Laboratory data

composition & method & cell volume \\
\hline
Gd5Mg5Al12Fe4Si6 (P4/mmm, Z = 1, 296 K, diffraction) & experiment & 560.2 Å³, or 17.50 Å³ per atom \\
Rb2ThF6 (hexagonal, P-62m, 9 atoms per cell) & experiment & 155.6 Å³, or 17.29 Å³ per atom \\
Th2Zn17 (R-3m, hexagonal axes, Z = 3, diffraction) & experiment & 932.1 Å³, or 16.35 Å³ per atom \\
Cs2ZnN12 (Pca21, 60 atoms per cell, diffraction) & experiment & 1099 Å³, or 18.31 Å³ per atom \\
AgH8C3Br2N (P21/c, 60 atoms per cell, 293 K, diffraction) & experiment & 730.2 Å³, or 12.17 Å³ per atom \\
MoBr3 (Pmmn, 16 atoms per cell, 298 K, diffraction) & experiment & 459.2 Å³, or 28.70 Å³ per atom \\
LiHC2O2 (P-1, 12 atoms per cell, 120 K, diffraction) & experiment & 117.4 Å³, or 9.79 Å³ per atom \\
NdAlGe (tetragonal LaPtSi type, I41md, 12 atoms per cell, 4.8 K, single crystal neutron diffraction) & experiment & 260.9 Å³, or 21.74 Å³ per atom \\
C17H23Cl2N3O2Zn (P1, Z = 1, 150 K, diffraction) & experiment & 481.8 Å³, or 10.04 Å³ per atom \\
C2H5N5 (P31, 36 atoms per cell, 294 K, diffraction) & experiment & 318.9 Å³, or 8.86 Å³ per atom \\
K2PtC6N6 (P-31m, 15 atoms per cell, 296 K, diffraction) & experiment & 315.3 Å³, or 21.02 Å³ per atom \\
YbAgCu4 (AuBe5 type, F-43m, 24 atoms per cell) & experiment & 353.3 Å³, or 14.72 Å³ per atom \\